First-principles data

formula  symmetry  case  theory  result  experiment
γ-FeLiO2  I41/amd  -  harmonic phonons (r2SCAN+U, with PBEsol+U's Born charges)  ratio of the lowest phonon gap's upper edge to its lower (1 if there is no gap) by r2SCAN+U 1; zero-point energy by r2SCAN+U 67.3 meV per atom; vibrational entropy at 298 K by r2SCAN+U 66.8 J/(mol K); harmonic heat capacity at 298 K by r2SCAN+U 76.4 J/(mol K)  FeLiO2 (Fm-3m): standard entropy = 75.36 J/(mol K) (298 K, adiabatic calorimetry); FeLiO2 (phase not stated): heat capacity = 19.81 cal/(mol K) (298.15 K)
K  Im-3m  at 4 GPa  DFT-PBEsol  heat capacity at constant pressure at 300 K 25.30 J/(mol K); entropy at 298.15 K 51.48 J/(mol K)  K (Im-3m) at ambient pressure: heat capacity = 29.6 J/(mol K) (298.15 K, evaluated compilation); K (bcc, Im-3m) at ambient pressure: standard entropy = 64.67 J/(mol K) (298.15 K)
B2 AgMg  Pm-3m  -  PET-OMAD-S (machine-learned potential)  mean linear thermal expansion coefficient at 300 K 23.10 10⁻⁶/K; mean Grüneisen parameter at 300 K 2.090; heat capacity at constant pressure at 300 K 49.32 J/(mol K); entropy at 298.15 K 74.60 J/(mol K)  linear thermal expansion coefficient = 21 10⁻⁶/K (293 K), heat capacity = 48.8 J/(mol K) (290 to 373 K, mean over 17-100 C)
Pd2RhMg3Sc3  P-62m  -  a learned potential, harmonic, on a structure that the potential relaxed and DFT didn't  ratio of the lowest phonon gap's upper edge to its lower (1 if there is no gap) by a learned potential 1.3; zero-point energy by a learned potential 31.7 meV per atom; vibrational entropy at 298 K by a learned potential 305.1 J/(mol K)  -
antifluorite K2Se  Fm-3m  -  PET-OMAD-S (machine-learned potential)  mean linear thermal expansion coefficient at 300 K 30.00 10⁻⁶/K; mean Grüneisen parameter at 300 K 1.377; heat capacity at constant pressure at 300 K 76.05 J/(mol K); entropy at 298.15 K 135.69 J/(mol K)  -
InNaS2  I-42d  -  r2SCAN, quasi-harmonic to first order, at constant pressure  heat capacity at constant pressure at 300 K by r2SCAN 92.4 J/(mol K)  -
CoNiO2  R-3m  -  harmonic phonons (r2SCAN+U, with PBEsol+U's Born charges)  ratio of the lowest phonon gap's upper edge to its lower (1 if there is no gap) by r2SCAN+U 1; zero-point energy by r2SCAN+U 57.9 meV per atom; vibrational entropy at 298 K by r2SCAN+U 78.0 J/(mol K); harmonic heat capacity at 298 K by r2SCAN+U 81.6 J/(mol K)  -
BaNaSi2O6  Fm-3m  -  r2SCAN, harmonic, at constant volume  harmonic heat capacity at 298 K by r2SCAN 194 J/(mol K)  -
Cu3Au-type Cu3Pt  -  at 1.5 GPa  DFT-PBEsol  lowest optical phonon at the zone centre (negative if imaginary) 145.7 cm⁻¹; mean linear thermal expansion coefficient at 300 K 10.93 10⁻⁶/K; mean Grüneisen parameter at 300 K 2.075; heat capacity at constant pressure at 300 K 97.40 J/(mol K); entropy at 298.15 K 133.72 J/(mol K)  -
CuLi2Sb  F-43m  element: Sb  PBEsol, harmonic  ratio of the lowest phonon gap's upper edge to its lower (1 if there is no gap) by PBEsol 1.55; zero-point energy by PBEsol 39.3 meV per atom; vibrational entropy at 298 K by PBEsol 121.6 J/(mol K); harmonic heat capacity at 298 K by PBEsol 89.6 J/(mol K); mean frequency of Sb's vibrations by PBEsol 114 cm⁻¹; root-mean-square displacement of Sb along one axis at 298 K by PBEsol 0.094 Å  -
half-Heusler SnCoTa  F-43m  element: Sn  PBEsol, harmonic  ratio of the lowest phonon gap's upper edge to its lower (1 if there is no gap) by PBEsol 1.15; zero-point energy by PBEsol 34.4 meV per atom; vibrational entropy at 298 K by PBEsol 92.1 J/(mol K); harmonic heat capacity at 298 K by PBEsol 69.6 J/(mol K); mean frequency of Sn's vibrations by PBEsol 168 cm⁻¹; root-mean-square displacement of Sn along one axis at 298 K by PBEsol 0.060 Å  -
BeCu3I5  P1  -  a learned potential, harmonic, on a structure that the potential relaxed and DFT didn't  ratio of the lowest phonon gap's upper edge to its lower (1 if there is no gap) by a learned potential 2.16; zero-point energy by a learned potential 25.1 meV per atom; vibrational entropy at 298 K by a learned potential 388.8 J/(mol K)  -
MoNiLi3O5  P-1  -  harmonic phonons (r2SCAN, with PBEsol+U's Born charges)  ratio of the lowest phonon gap's upper edge to its lower (1 if there is no gap) by r2SCAN 1; zero-point energy by r2SCAN 68.5 meV per atom; vibrational entropy at 298 K by r2SCAN 165 J/(mol K); harmonic heat capacity at 298 K by r2SCAN 190 J/(mol K)  -
SnCdTl2Se4  I-42m  -  r2SCAN+rVV10, harmonic, at constant volume  harmonic heat capacity at 298 K by r2SCAN 193.6 J/(mol K)  -
AgBaSb  P63/mmc  -  PET-OMAD-S (machine-learned potential)  entropy at 298.15 K 144.81 J/(mol K)  -
CdO  Fm-3m  -  DFT (LDA)  mean linear thermal expansion coefficient at 300 K 11.67 10⁻⁶/K; mean Grüneisen parameter at 300 K 1.943; heat capacity at constant pressure at 300 K 45.34 J/(mol K); entropy at 298.15 K 55.76 J/(mol K)  linear thermal expansion coefficient = 14 10⁻⁶/K (300 K, handbook value), heat capacity = 43.43 J/(mol K) (B1, 298 K), standard entropy = 54.8 J/(mol K) (fcc, 298 K)
HfNb3C4  Pm-3m  -  PET-OMAD-S (machine-learned potential)  mean linear thermal expansion coefficient at 300 K 6.567 10⁻⁶/K; mean Grüneisen parameter at 300 K 1.890; heat capacity at constant pressure at 300 K 151.44 J/(mol K); entropy at 298.15 K 152.88 J/(mol K)  -
Sn2CaGe2Te5  C2/m  temperature: 300  PET-OMAD, anharmonic (SCPH), at 300 K (on a structure that the potential relaxed and DFT didn't)  volume at 300 K by SCPH in a learned potential 29.71 Å³ per atom; vibrational entropy at 300 K by SCPH in a learned potential 476 J/(mol K)  -
IrSbAs  P21/c  -  PBEsol, harmonic, at constant volume  harmonic heat capacity at 298 K by PBEsol 70.2 J/(mol K)  -
FeAgOBr2  P21/c  -  a learned potential, harmonic, on a structure that the potential relaxed and DFT didn't  ratio of the lowest phonon gap's upper edge to its lower (1 if there is no gap) by a learned potential 1.02; zero-point energy by a learned potential 35.0 meV per atom; vibrational entropy at 298 K by a learned potential 196.0 J/(mol K)  -
Cd3CaGe4P8  P-4  -  a learned potential, quasi-harmonic to first order, at constant pressure, on a structure that the potential relaxed and DFT didn't  heat capacity at constant pressure at 300 K by a learned potential 355 J/(mol K)  -
Pb3CdSe4  R-3m  -  DFT-PBEsol  lowest optical phonon at the zone centre (negative if imaginary) 41.15 cm⁻¹; mean linear thermal expansion coefficient at 300 K 18.69 10⁻⁶/K; mean Grüneisen parameter at 300 K 2.138; heat capacity at constant pressure at 300 K 203.28 J/(mol K); entropy at 298.15 K 392.88 J/(mol K)  -
Sn4Zr5  P63/mcm  -  a learned potential, quasi-harmonic to first order, at constant pressure, on a structure that the potential relaxed and DFT didn't  heat capacity at constant pressure at 300 K by a learned potential 217.8 J/(mol K)  -
WAlErO6  P312  -  PBEsol, quasi-harmonic to first order, at constant pressure  heat capacity at constant pressure at 300 K by PBEsol 166.5 J/(mol K)  -
Ga2PSb  P-4m2  -  DFT-PBEsol  entropy at 298.15 K 131.40 J/(mol K)  -
RuNbSb  F-43m  -  PET-OMAD, quasi-harmonic to first order, at constant pressure, on a structure that the potential relaxed and DFT didn't  heat capacity at constant pressure at 300 K by a learned potential 71.4 J/(mol K)  -
Rb2SrBeI6  Cmc21  -  r2SCAN, harmonic, at constant volume  harmonic heat capacity at 298 K by r2SCAN 240 J/(mol K)  -
AlCuAg  F-43m  -  PET-OMAD-S (machine-learned potential)  lowest optical phonon at the zone centre (negative if imaginary) 175.0 cm⁻¹; mean linear thermal expansion coefficient at 300 K 15.22 10⁻⁶/K; mean Grüneisen parameter at 300 K 1.821; heat capacity at constant pressure at 300 K 72.33 J/(mol K); entropy at 298.15 K 108.99 J/(mol K)  -
Bi2LuO4Cl  P4/mmm  -  PET-MAD, harmonic (on a structure that the potential relaxed and DFT didn't)  ratio of the lowest phonon gap's upper edge to its lower (1 if there is no gap) by a learned potential 1; zero-point energy by a learned potential 47.0 meV per atom; vibrational entropy at 298 K by a learned potential 224.8 J/(mol K); harmonic heat capacity at 298 K by a learned potential 171.2 J/(mol K)  -
NaCl-type ZrAs  -  at: L  PBEsol, harmonic  ratio of the lowest phonon gap's upper edge to its lower (1 if there is no gap) by PBEsol 1.41; zero-point energy by PBEsol 30.3 meV per atom; vibrational entropy at 298 K by PBEsol 68.4 J/(mol K); harmonic heat capacity at 298 K by PBEsol 47.0 J/(mol K); lowest phonon at L (negative if imaginary) by PBEsol 69 cm⁻¹  -
Sr4Se3S  Pm-3m  -  DFT-PBEsol  mean electronic relative permittivity 5.277; mean linear thermal expansion coefficient at 300 K 14.47 10⁻⁶/K; mean Grüneisen parameter at 300 K 1.486; heat capacity at constant pressure at 300 K 196.72 J/(mol K); entropy at 298.15 K 312.80 J/(mol K); long-wavelength refractive index (mean over directions) 2.297  -
B2 ThTe  -  at: M  r2SCAN, harmonic  ratio of the lowest phonon gap's upper edge to its lower (1 if there is no gap) by r2SCAN 1; zero-point energy by r2SCAN 18.3 meV per atom; vibrational entropy at 298 K by r2SCAN 88.8 J/(mol K); lowest phonon at M (negative if imaginary) by r2SCAN 86 cm⁻¹  -